Computed values

Sr2LaNbO6 (space group R-3, #148) by DFT (r2SCAN) → cell volume per atom 15.2 A^3/atom
CuInTe2 (space group I-42d) by DFT (r2SCAN) → cell volume per atom 30.3 A^3/atom; vs experimental value: volume = 29.33 Å³/atom (diffraction)
Rb2BiPuS4 (space group P2/m, #10) by r²SCAN+rVV10 → cell volume per atom 28.4 A^3/atom
Ti4Co4SnSb3H (space group Cm) by DFT (r2SCAN) → cell volume per atom 15.7 A^3/atom
SrZnOTe (space group P6_3mc, #186), +0.75% biaxial strain parallel to (10-10) by MACE-MPA-0 (machine-learned potential) → cell volume per atom 24.3 A^3/atom
CaV4O9 (space group P4/n, #85) by r²SCAN+U → cell volume per atom 12.3 A^3/atom; vs experimental value: volume = 12.42 Å³/atom (diffraction)
CSi5 (space group C222), +4.5% biaxial strain in the (010) plane by DFT (PBEsol) → cell volume per atom 17.0 A^3/atom
K4CuIn5Se10 (space group I-4, #82) by r²SCAN+rVV10 → cell volume per atom 29.1 A^3/atom
La3Re2O9 (space group P-1, #2) by DFT (r2SCAN) → cell volume per atom 13.9 A^3/atom; vs experimental value: volume = 13.81 Å³/atom (diffraction)
BaPdMoO6 (space group P312, #149) by DFT (r2SCAN) → cell volume per atom 15.1 A^3/atom
Y3Pd20P6 (space group Fm-3m, #225) by DFT (r2SCAN) → cell volume per atom 15.6 A^3/atom
CSnPb2 (space group Pmn21) by DFT (PBEsol) → cell volume per atom 27.3 A^3/atom
Li2Bi2Nb2O9 (space group P-3c1, #165) by hybrid DFT (HSE06) → cell volume per atom 15.1 A^3/atom
ZrCrSb (space group Pnma, #62), +1.6% strain applied along the [010] axis by DFT (PBEsol) → cell volume per atom 18.8 A^3/atom
NiPtCm2O6 (space group P2_1/c, #14) by r²SCAN+U → cell volume per atom 12.1 A^3/atom
RbLiPdF6 (space group P312) by SevenNet-0 (machine-learned potential) → cell volume per atom 16.9 A^3/atom
Ba2AuCu2 (space group R-3m, #166) by PET-MAD-S 1.6 (machine-learned potential) → cell volume per atom 33.4 A^3/atom
BaCu2S2 (space group P-3m1, #164) by PET-OMAD-S (machine-learned potential) → cell volume per atom 19.3 A^3/atom; vs experimental value: BaCu2S2 (Pnma): volume = 19.67 Å³/atom (diffraction)
Ca2Ni2Rh (space group Immm, #71) by DFT (r2SCAN) → cell volume per atom 18.3 A^3/atom
GeSi2 (space group I-4m2), -1.2% uniaxial strain along [001] by DFT (PBEsol) → cell volume per atom 20.7 A^3/atom
ThOI2 (space group Cm) by r²SCAN+D3(BJ) → cell volume per atom 28.9 A^3/atom
cesium auride (space group Cmcm, #63) by DFT (PBEsol) → cell volume per atom 37.6 A^3/atom; vs experimental value: CsAu (Pm-3m): volume = 38.71 Å³/atom (diffraction)
MgNiO2 (space group P4/mmm) by r²SCANh → cell volume per atom 9.1 A^3/atom
Ba8Pd2Pt3 (space group C2/m) by DFT (r2SCAN) → cell volume per atom 40.6 A^3/atom
Rb2Na(CO3)F (space group C2) by DFT (r2SCAN) → cell volume per atom 16.5 A^3/atom
Mg3CuO4 (space group Pm-3m) by DFT (r2SCAN) → cell volume per atom 9.2 A^3/atom
Y2PtAu3Al4 (space group P-4m2) by DFT (r2SCAN) → cell volume per atom 19.2 A^3/atom
Nb3Mo2Ru (space group Cmmm), +1.5% biaxial strain in the (001) plane by PET-OMAD-S (machine-learned potential) → cell volume per atom 16.3 A^3/atom
In2TeS4 (space group C2/m, #12) by rev-vdW-DF2 → cell volume per atom 25.8 A^3/atom
marcasite-type ruthenium diarsenide (space group Pnnm, #58) by r²SCAN+rVV10 → cell volume per atom 16.7 A^3/atom; vs experimental value: volume = 16.61 Å³/atom (diffraction)
strontium metatantalate (space group C2/m, #12), +0.5% biaxial strain parallel to (100) by hybrid DFT (HSE06) → cell volume per atom 14.9 A^3/atom; vs experimental value: unstrained SrTa2O6 (Pnma): volume = 13.12 Å³/atom (diffraction)
NaBeAs (space group P6_3/mmc, #194), -2% biaxial strain parallel to (10-10) by DFT (r2SCAN) → cell volume per atom 18.0 A^3/atom; vs experimental value: unstrained NaBeAs (P63/mmc): volume = 18.85 Å³/atom (diffraction)